We ran r2SCAN shifted to the HSE06 gap on monoclinic Ba4 Er1 O12 Ru3 (Cm) and found that its refractive index nb at 589 nm is 2.54, its na(589 nm) is 2.74 and its index of refraction at 589 nm for light polarized perpendicular to the ab-plane is 4.59.
We ran r2SCAN+rVV10 on La2GeS (I41/amd) and found that its C_abs/V of a small sphere in water (400–700 nm) is 17 μm²/μm³ and its C_abs/V of a small sphere in water (700–1350 nm) is 8.2 μm²/μm³.
We ran HSE06 on rhombohedral Co2 Cr1 Ga1 O6 (R3) and found that its magnetization M is 0.30 μB/atom.
When HgO (C2/c) is calculated with LDA, the calculated width of the largest electronic gap close to EF is 1.161 eV and the calculated E_gap (HOMO-LUMO) is 1.161 eV. Experimentally, HgO (Pnma) has a band gap of 1.9 eV (powder).
We ran r²SCAN on Cu2AlSnSe4 (I-42m) (remark: metallic, and in good metals electrons carry most of the heat) and found that its speed of sound (longitudinal) is 3.84 km s⁻¹ and its amorphous limit of the lattice thermal conductivity is 0.46 W/(m K).
When Fe substituting for Mo in MgMoN2 (P63/mmc) (1 in 8) is calculated with r2SCAN-L, the total magnetization of the cell is 2.08 Bohr magnetons and the maximum atom-resolved spin moment is 2.659 Bohr magnetons.
We ran r²SCAN on rhombohedral Be2 Se3 Te1 Zn2 (R3m) (remark: without LO-TO splitting) and found that its highest-frequency Γ mode without LO–TO splitting is 545 1/cm.
We ran vdW-DF-cx on hexagonal As1 Au1 N2 Ti4 (P-6m2) and found that its DOS within ~0.2 eV of EF is 0.467 states/eV per atom.